r2SCAN predicts that Cd substituting for Ga in Zr2GaC (space group R-3m) (25% Cd) has an a-axis lattice constant of 3.334 Å, a unit-cell parameter c of 21.46 Å, a mean distance between the dopant and its 12 nearest neighbours of 3.175 Å and a volume change per atom of 2.141 %.
r2SCAN gives Sc4P2SbAsO16 (space group Immm) (-1.2% uniaxial strain along [010]) an a-axis lattice constant of 6.360 Å, a lattice parameter b of 6.598 Å, a unit-cell parameter c of 11.74 Å, a theoretical density of 4.681 g/cm³, an average nearest-neighbor distance of 1.809 Å and a shortest Sb–neighbor distance in the first coordination shell of 1.893 Å.
r2SCAN predicts that titanium monoselenide (space group Pnma) (-3.6% biaxial strain in the (001) plane) has an a-axis lattice constant of 6.233 Å, a lattice parameter b of 3.355 Å, a unit-cell parameter c of 6.442 Å, a theoretical density of 6.253 g/cm³, an average nearest-neighbor distance of 2.510 Å and a shortest Ti–neighbor distance in the first coordination shell of 2.510 Å. Experiment gives TiSe (Pnma) a = 6.462, b = 3.494, c = 6.222 Å (X-ray diffraction, on the paper's own axes).
r2SCAN gives RhNi2Zn3 (space group P4/mmm) an a-axis lattice constant of 2.923 Å, a unit-cell parameter c of 8.534 Å, a theoretical density of 9.483 g/cm³, an average nearest-neighbor distance of 2.495 Å and a minimum atomic pair distance r_min of 2.473 Å.
r2SCAN predicts that In2Ga5P7 (space group R3m) (+1.5% uniaxial strain along [0001]) has an a-axis lattice constant of 3.930 Å, a unit-cell parameter c of 68.93 Å, a theoretical density of 4.295 g/cm³, an average nearest-neighbor distance of 2.404 Å, a shortest Ga–neighbor distance in the first coordination shell of 2.368 Å and a distance from gallium to the furthest atom in its first coordination sphere of 2.401 Å.
r2SCAN predicts that LT-TiPtGe has an a-axis lattice constant of 5.947 Å, a theoretical density of 9.965 g/cm³, an average nearest-neighbor distance of 2.575 Å and a mean interatomic distance between platinum and its 8 nearest neighbouring atoms of 2.575 Å. In experiments on it, a = 5.935 Å (powder, diffraction).
r2SCAN predicts that ScAg2O4 (space group I41/a) (-0.75% uniaxial strain along [001]) has an a-axis lattice constant of 5.757 Å, a unit-cell parameter c of 9.739 Å, a theoretical density of 6.681 g/cm³, an average nearest-neighbor distance of 2.088 Å, a shortest O–neighbor distance in the first coordination shell of 2.066 Å and a distance from oxygen to the furthest atom in its first coordination sphere of 2.318 Å.
r2SCAN0 predicts that sodium telluride (space group Fm-3m) has an a-axis lattice constant of 7.268 Å. As measured, it has a = 7.329 Å (antifluorite).
r2SCAN gives FePd3 (space group R-3m) an a-axis lattice constant of 5.461 Å, a unit-cell parameter c of 6.685 Å, a theoretical density of 10.82 g/cm³, an average nearest-neighbor distance of 2.730 Å and a mean interatomic distance between iron and its 12 nearest neighbouring atoms of 2.730 Å.
r2SCAN gives RbKAuBr4 (space group Pmmm) an a-axis lattice constant of 4.387 Å, a lattice parameter b of 7.460 Å, a unit-cell parameter c of 7.711 Å, a theoretical density of 4.219 g/cm³ and an average nearest-neighbor distance of 2.833 Å.
HSE06 predicts that Ba2ZnBi2 (space group Ibam) (+2.4% uniaxial strain along [010]) has an a-axis lattice constant of 7.315 Å, a lattice parameter b of 14.80 Å, a unit-cell parameter c of 7.120 Å, a theoretical density of 6.531 g/cm³, an average nearest-neighbor distance of 3.093 Å and a shortest Ba–neighbor distance in the first coordination shell of 3.425 Å. As measured, Ba2ZnBi2 (Ibam) has a = 7.28, b = 14.325, c = 7.089 Å (200 K, diffraction, on the paper's own axes).
PBEsol gives Pt2Ni2CuRu3 (space group Fmmm) (-1% biaxial strain in the (001) plane) an a-axis lattice constant of 7.227 Å, a lattice parameter b of 7.306 Å, a unit-cell parameter c of 7.751 Å, a theoretical density of 14.19 g/cm³, an average nearest-neighbor distance of 2.569 Å and a shortest Ru–neighbor distance in the first coordination shell of 2.569 Å.
r2SCAN gives LaTiP2O8 (space group C2) an a-axis lattice constant of 8.014 Å, a lattice parameter b of 5.269 Å and a unit-cell parameter c of 7.332 Å.
RPBE predicts that BaGa2Si2O8 (space group C2/c) has an a-axis lattice constant of 13.797 Å, a lattice parameter b of 13.537 Å, a unit-cell parameter c of 8.930 Å and an angle between the a and c axes of 100.69 deg.
r2SCAN gives In2Ga3As4Sb (space group I-4m2) an a-axis lattice constant of 4.191 Å, a unit-cell parameter c of 29.79 Å, a theoretical density of 5.462 g/cm³, an average nearest-neighbor distance of 2.547 Å, a shortest Ga–neighbor distance in the first coordination shell of 2.492 Å and a distance from gallium to the furthest atom in its first coordination sphere of 2.499 Å.
PBE+D3 gives NbAu2 (space group P6/mmm) an a-axis lattice constant of 4.633 Å and a unit-cell parameter c of 2.732 Å. When NbAu2 (P6/mmm) is measured, a = 4.61, c = 2.72 Å (diffraction).
PBEsol gives Mn2FeGa (space group F-43m) (remark: doubtful) an a-axis lattice constant of 5.673 Å, a theoretical density of 8.566 g/cm³ and an average nearest-neighbor distance of 2.456 Å.
HSE06 predicts that PbMg2Se2Te (space group Immm) has an a-axis lattice constant of 4.065 Å, a lattice parameter b of 6.116 Å, a unit-cell parameter c of 12.41 Å, a theoretical density of 5.827 g/cm³, an average nearest-neighbor distance of 2.783 Å and a shortest Mg–neighbor distance in the first coordination shell of 2.659 Å.
r2SCAN predicts that Mg3Pt2Au (space group P4/mmm) has an a-axis lattice constant of 3.031 Å, a unit-cell parameter c of 10.52 Å, a theoretical density of 11.34 g/cm³, an average nearest-neighbor distance of 2.745 Å and a mean interatomic distance between magnesium and its 12 nearest neighbouring atoms of 2.857 Å.
HSE06+D3 predicts that C8H12S4 (space group P-1) has an a-axis lattice constant of 6.636 Å, a lattice parameter b of 6.786 Å, a unit-cell parameter c of 6.956 Å, a theoretical density of 1.429 g/cm³, an average nearest-neighbor distance of 1.248 Å and a shortest C–neighbor distance in the first coordination shell of 1.089 Å.
r2SCAN gives Mg5Se2Te3 (space group I-4m2) an a-axis lattice constant of 4.444 Å, a unit-cell parameter c of 30.98 Å, a theoretical density of 3.596 g/cm³, an average nearest-neighbor distance of 2.693 Å, a shortest Se–neighbor distance in the first coordination shell of 2.605 Å and a distance from selenium to the furthest atom in its first coordination sphere of 2.613 Å.
r2SCAN gives gallium-site zinc (ZnGa) in a sheet of RhGaSe3 (1 in 4) an a-axis lattice constant of 3.737 Å, a lattice parameter b of 6.372 Å, a vertical distance between the top and bottom atoms of 6.840 Å, a mean distance between the dopant and its 4 nearest neighbours of 2.472 Å and a per-atom area change ΔA/A_0 of -0.268 %.
r2SCAN gives digallium pentatelluride (space group I4/m) (-2.4% uniaxial strain along [001]) an a-axis lattice constant of 8.204 Å, a unit-cell parameter c of 6.753 Å, a theoretical density of 5.681 g/cm³, an average nearest-neighbor distance of 2.698 Å, a shortest Te–neighbor distance in the first coordination shell of 2.641 Å and a distance from tellurium to the furthest atom in its first coordination sphere of 3.043 Å. When unstrained Ga2Te5 (tetragonal, I4/m) is measured, a = 7.913, c = 6.848 Å and the density is 5.85 g/cm³ (single crystal, directly measured density).
PBEsol gives MgFePt2 (space group Pmmm) an a-axis lattice constant of 2.805 Å, a lattice parameter b of 3.608 Å, a unit-cell parameter c of 5.697 Å, a theoretical density of 13.54 g/cm³, an average nearest-neighbor distance of 2.678 Å and a mean interatomic distance between platinum and its 12 nearest neighbouring atoms of 2.738 Å.